{"compound": "MgZnO2", "space_group": "P-4m2", "system": "-4.5% biaxial strain in the (001) plane", "method": "LDA", "average volume per atom [Å³/atom]": 11}
{"compound": "cubic SnS2", "space_group": "#205", "method": "r2SCAN+rVV10", "average volume per atom [Å³/atom]": 21}
{"compound": "thortveitite (Sc2Si2O7)", "space_group": "#12", "system": "+1% uniaxial strain parallel to [001]", "method": "rigid-ion Morse (force field)", "average volume per atom [Å³/atom]": 12, "experiment": "unstrained Sc2Si2O7 (C2/m): volume = 11.47 Å³/atom (diffraction)"}
{"compound": "hexagonal BiSeBr", "space_group": "#186", "method": "HSE06+D3", "average volume per atom [Å³/atom]": 32}
{"compound": "orthorhombic PtPd6Mo", "space_group": "#38", "method": "r2SCAN", "average volume per atom [Å³/atom]": 15}
{"compound": "Na2Hf9N12", "space_group": "C2/m", "method": "r2SCAN", "average volume per atom [Å³/atom]": 13}
{"compound": "tetragonal Sn2Pt4Ca", "space_group": "#136", "method": "r2SCAN", "average volume per atom [Å³/atom]": 19}
{"compound": "MgCd2S2Te", "space_group": "P3m1", "system": "at 1.5 GPa", "method": "PET-OMAD-S (machine-learned potential)", "average volume per atom [Å³/atom]": 26}
{"compound": "wurtzite BeO", "space_group": "P63mc", "method": "r2SCAN+rVV10", "average volume per atom [Å³/atom]": 7, "experiment": "volume = 6.90 Å³/atom (diffraction)"}
{"compound": "monoclinic AuPdBi2O6", "space_group": "#14", "method": "r2SCAN", "average volume per atom [Å³/atom]": 14}
{"compound": "tetragonal HgPbCdMgSe4", "space_group": "#82", "method": "HSE06", "average volume per atom [Å³/atom]": 31}
{"compound": "VMoNbS6", "space_group": "Cm", "system": "+2% biaxial strain in the (001) plane", "method": "r2SCAN+D3(BJ)", "average volume per atom [Å³/atom]": 19}
{"compound": "Na6CrO4(O2)2", "space_group": "P21/m", "method": "r2SCAN", "average volume per atom [Å³/atom]": 14}
{"compound": "monoclinic Au2CoTe5", "space_group": "#11", "method": "r2SCAN+rVV10", "average volume per atom [Å³/atom]": 25}
{"compound": "VCu", "space_group": "P21/m", "method": "r2SCAN", "average volume per atom [Å³/atom]": 13}
{"compound": "defect chalcopyrite ZnGa2Te4", "space_group": "I-4", "method": "r2SCAN+rVV10", "average volume per atom [Å³/atom]": 30}
{"compound": "Ta2TiNb12", "space_group": "I4/m", "system": "-1.5% uniaxial strain along [001]", "method": "PBEsol", "average volume per atom [Å³/atom]": 17}
{"compound": "hexagonal Ni3Cs2BC13Te4", "space_group": "#174", "method": "r2SCAN", "average volume per atom [Å³/atom]": 19}
{"compound": "trigonal ordered TiMoS2.5Te1.5", "space_group": "#156", "system": "+0.75% uniaxial strain parallel to [1-100]", "method": "rVV10", "average volume per atom [Å³/atom]": 22}
{"compound": "trigonal CdAgNaSeS", "space_group": "#156", "system": "+1.5% uniaxial strain parallel to [1-100]", "method": "CHGNet 0.3.0 (machine-learned potential)", "average volume per atom [Å³/atom]": 24}
{"compound": "trigonal VSnGa2O4", "space_group": "#143", "method": "r2SCAN+U+rVV10", "average volume per atom [Å³/atom]": 13}
{"compound": "K2LiOCl", "space_group": "P4/mmm", "method": "PBEsol", "average volume per atom [Å³/atom]": 21}
{"compound": "chalcopyrite SnBeN2", "method": "r2SCAN", "average volume per atom [Å³/atom]": 11}
{"compound": "KNa2FeO3", "space_group": "Pnma", "method": "r2SCAN+U", "average volume per atom [Å³/atom]": 15, "experiment": "volume = 14.69 Å³/atom (diffraction)"}
{"compound": "rhombohedral ScCaSeS", "space_group": "#160", "method": "HSE12s", "average volume per atom [Å³/atom]": 21}
{"compound": "Zr2Ir3PtSi4", "space_group": "P-4m2", "method": "r2SCAN", "average volume per atom [Å³/atom]": 16}
{"compound": "triclinic C18H12O14Yb2", "space_group": "#2", "method": "r2SCAN+rVV10", "average volume per atom [Å³/atom]": 10, "experiment": "volume = 10.81 Å³/atom (295 K, diffraction)"}
{"compound": "CaMnCl6", "space_group": "R-3", "method": "TPSSh", "average volume per atom [Å³/atom]": 25}
{"compound": "PtCrHfO6", "space_group": "P42nm", "method": "r2SCAN", "average volume per atom [Å³/atom]": 11}
{"compound": "cubic Be13La", "space_group": "#226", "method": "r2SCAN", "average volume per atom [Å³/atom]": 10}
{"compound": "TiNi4Au", "space_group": "F-43m", "method": "r2SCAN", "average volume per atom [Å³/atom]": 12}
{"compound": "monoclinic ordered V5In0.5Ga0.5", "space_group": "#12", "method": "TM", "remark": "doubtful: the cell isn't fully relaxed", "average volume per atom [Å³/atom]": 14}